{"formula": "Ti₂Ni₃Al", "sg": "Cmmm", "xc": "DFT (r2SCAN)", "colour CIELAB (L*)": 73, "colour CIELAB (a*)": -3, "colour CIELAB (b*)": -5, "colour CIELAB (C*)": 5}
{"formula": "Si7C", "sg": "P-43m", "xc": "r2SCAN + spin-orbit coupling", "remark": "The undoped crystal's own electrons and holes change the coefficient by 10 μV/K or more up to 10²⁰ per cm³ at 300 K, up to 10²⁰ at 600 K and up to 10²⁰ at 900 K, and the second set's often at heavier doping and lower temperature too. Those values hang on the overlap, and on giving electrons and holes the same relaxation time. r2SCAN can close a real gap. HSE06 gives these bands a gap of 0.20 eV", "undoped carriers of each sign (300 K) [per cm³]": 4.8e+19, "undoped carriers of each sign (600 K) [per cm³]": 6.4e+19, "undoped carriers of each sign (900 K) [per cm³]": 9.4e+19}
{"formula": "SnN₂S₂", "sg": "C2/m", "xc": "r2SCAN+rVV10", "field gradient Vzz (S) [×10²¹ V/m²]": -5.10, "field gradient's asymmetry (S)": 0.02, "quadrupole coupling size (S) [MHz]": 8.55, "highest NQR line (S) [MHz]": 4.28}
{"formula": "CrRhSbO₆", "sg": "P4₂nm", "xc": "r2SCAN+U", "mean electron mass [electron masses]": 5.70}
{"formula": "V₂IrGe", "sg": "P2₁/m", "xc": "DFT (r2SCAN)", "nearest neighbours (V–Ge) [Å]": 2.56, "nearest neighbours (V–Ir) [Å]": 2.57}
{"formula": "Ag2HgGeS4", "sg": "I-42m", "xc": "DFT (r2SCAN)", "remark": "without LO-TO splitting", "top optical phonon [cm⁻¹]": 371}
{"formula": "americium (Am)", "sg": "P6₃/mmc", "xc": "DFT (r2SCAN)", "shear modulus [GPa]": 13.7, "Young's modulus [GPa]": 34.2, "Poisson ratio": 0.25, "density [g/cm³]": 12, "hydrostatic bulk modulus [GPa]": 22.7, "universal anisotropy index": 0.32, "measured": "density = 13.67 g/cm³ (listed as specific gravity), bulk modulus = 30 GPa"}
{"formula": "SrCu₂OSe", "sg": "Cmcm", "xc": "DFT (r2SCAN)", "sunlight absorbed by an opaque piece [%]": 71, "daylight through a 10 nm film [%]": 52, "width of hyperbolic range [eV]": 0.00, "mean interband ε2 from 800 to 2500 nm": 3.5}
{"formula": "CuNiP", "sg": "P4/nmm", "xc": "DFT (r2SCAN)", "computed band gap [eV]": 0.00}
{"formula": "Zn3Se2Te", "sg": "Imm2", "xc": "SevenNet-l3i5+D3(BJ) (machine-learned potential)", "remark": "without LO-TO splitting", "top optical phonon [cm⁻¹]": 217}
{"formula": "Sr₂Pd₂In", "sg": "C2/c", "case": "absolute temperature 300 K", "xc": "DFT (r2SCAN)", "remark": "metallic, and in good metals electrons carry most of the heat; the lattice part leaves out scattering by electrons, so may be too high", "electronic thermal conductivity by Wiedemann Franz at 300 K [W/(m K)]": 27, "lattice thermal conductivity [W/(m K)]": 2.1, "isotopically pure lattice thermal conductivity [W/(m K)]": 2.1, "lattice thermal conductivity in 100 nm grains [W/(m K)]": 1.6, "lattice thermal diffusivity [mm²/s]": 1.3, "isochoric heat capacity [MJ/(m³ K)]": 1.58, "heat capacity weighted anharmonic linewidth percent of frequency": 1.5}
{"formula": "In₂SiO₅", "sg": "Pnnm", "xc": "DFT (r2SCAN)", "percent change of axes for 1 percent of volume (a)": 0.65, "percent change of axes for 1 percent of volume (b)": 0.20, "percent change of axes for 1 percent of volume (c)": 0.15}
{"formula": "BaZn₃V₂O₈(OH)₂", "sg": "R3̄m", "case": "Zn vacancy defect", "xc": "hybrid DFT (HSE06)", "remark": "By its imaginary polar vibration the perfect crystal would distort at 0 K, and these numbers are for the undistorted form", "transition level above valence band (+2/+1) [eV]": 0.40, "transition level below conduction band (+2/+1) [eV]": 4.26}
{"formula": "ZnPtH₆", "sg": "R3̄", "xc": "hybrid DFT (HSE06)", "lowest optical phonon at the zone centre (negative if imaginary) [cm⁻¹]": -48.28}
{"formula": "CsRbOsO₄", "sg": "I4̄", "case": "(1 0 0) slab, slab thickness = 13.2 Å", "xc": "DFT-PBEsol", "surface ionization energy [eV]": 4.54}
{"formula": "BaHf₂F₁₀", "sg": "C2/c", "xc": "DFT (r2SCAN)", "electrons per atom (filled shells, Ba 5p)": 6.0, "band centre from the valence band top (filled shells, Ba 5p) [eV]": -8.15, "electrons per atom (filled shells, Hf 5d)": 1.4, "band centre from the valence band top (filled shells, Hf 5d) [eV]": -2.73, "electrons per atom (filled shells, F 2p)": 5.6, "band centre from the valence band top (filled shells, F 2p) [eV]": -1.56}
{"formula": "amorphous silicon boron potassium oxide (Si₀.₅₅B₀.₃₈K₀.₀₇O₁.₇₀₅)", "xc": "r2SCAN+rVV10", "remark": "a learned potential made the glass", "density [g/cm³]": 2.095, "Young's modulus [GPa]": 38.446, "mean coordination of the cations": 3.872, "mean bond length [Å]": 1.722, "formation energy [eV/atom]": -2.786}
{"formula": "C₈H₆Cl₂HgN₄", "sg": "P2/c", "xc": "r2SCAN+rVV10", "exfoliation energy [meV/Å²]": 20.5, "exfoliation energy [meV/atom]": 37, "layer ionisation energy [eV]": 6.53}
{"formula": "Sr₃CaS₄", "sg": "Cmmm", "xc": "r2SCAN+rVV10", "isochoric specific heat at 298 K [J/(g K)]": 0.435}
{"formula": "Mg₃Cu₄In", "sg": "I4/mmm", "xc": "DFT (r2SCAN)", "energy of formation [eV per atom]": -0.08}
{"formula": "Ag₂BiScS₄", "sg": "P2/m", "case": "n-type carriers", "xc": "r2SCAN + spin-orbit coupling", "remark": "The undoped crystal's own electrons and holes change the coefficient by 10 μV/K or more up to 10¹⁸ per cm³ at 900 K, and the second set's often at heavier doping and lower temperature too. Those values hang on the gap, and on giving electrons and holes the same relaxation time. r2SCAN usually makes a gap too narrow. HSE06 gives these bands a gap of 1.15 eV", "Seebeck coefficient at 300 K (doping 1e+18 per cm³) [μV/K]": -467, "Seebeck coefficient at 300 K (doping 1e+19 per cm³) [μV/K]": -280, "Seebeck coefficient at 300 K (doping 1e+20 per cm³) [μV/K]": -149, "Seebeck coefficient at 300 K (doping 1e+21 per cm³) [μV/K]": -61}
{"formula": "chalcopyrite BeSiP₂", "case": "O at the P position, at the defect's most favorable μ limit", "xc": "r2SCAN with HSE06 band edges", "formation energy with Fermi level in mid gap [eV]": 2.76}
{"formula": "ZnSbF₅", "sg": "Cc", "xc": "DFT (r2SCAN)", "elastic constant (C44) [GPa]": 16.0, "elastic constant (C55) [GPa]": 35.0, "elastic constant (C66) [GPa]": 8.8, "elastic constant (C15) [GPa]": -23.6, "elastic constant (C25) [GPa]": 16.0, "elastic constant (C35) [GPa]": -10.3}
{"formula": "Ca₂CoBiO₆", "sg": "C2/m", "xc": "DFT (r2SCAN)", "energy of formation [eV per atom]": -1.97}